First-principles data

[HSE] MoPbO5 in Amm2: calculated smallest direct gap = 1.753 eV
[GGA-PBEsol] ordered Ge1.5Sn1.5N4 in P-6: volume = 14.2 Å³/atom
[LAK] MgSe2 in Pa-3, in the MgTe2 lattice: electron effective mass = 0.68 m_e
[r²SCAN] Be2Ir2Lu in I4/mmm: density = 13.22 g/cm³, cohesive energy = 5.98 eV/atom, states at Fermi level = 0.24 per eV per atom
[r2SCAN+rVV10] CuTlSb2Te4 in Cmc21: bulk modulus = 26 GPa
[GGA-PBE] SiPN3 in Cc: shear modulus = 106 GPa, Young's modulus = 254 GPa
[r²SCAN] Pt3AgO6 in R-3m: formation energy = -0.44 eV/atom
[vdW-DF-cx] rock-salt BaS in Fm-3m, -2.4% biaxial strain in the (110) plane: volume = 31.4 Å³/atom [experimental value: unstrained BaS (Fm-3m): volume = 32.58 Å³/atom (diffraction)]
[r²SCAN] CrFeO4 in Cmcm: density = 4.05 g/cm³, cohesive energy = 5.02 eV/atom
[GGA-PBEsol] Mg2SrSb2 in P-3m1, biaxial ε_∥ = +2%, (0001) plane: lowest optical phonon at the zone centre (negative if imaginary) = 72.32 cm⁻¹, mean lattice thermal conductivity at 300 K = 5.559 W/(m K), lattice thermal conductivity across the c axis at 300 K = 5.761 W/(m K), lattice thermal conductivity along the c axis at 300 K = 5.155 W/(m K), mean lattice thermal conductivity at 300 K with a single isotope of each element = 5.641 W/(m K)
[r²SCAN] LuAlB2O6 in R-3: volume = 9.5 Å³/atom
[r2SCAN+SOC] ordered Ta0.5Nb0.5P in P4/mmm: volume = 16.1 Å³/atom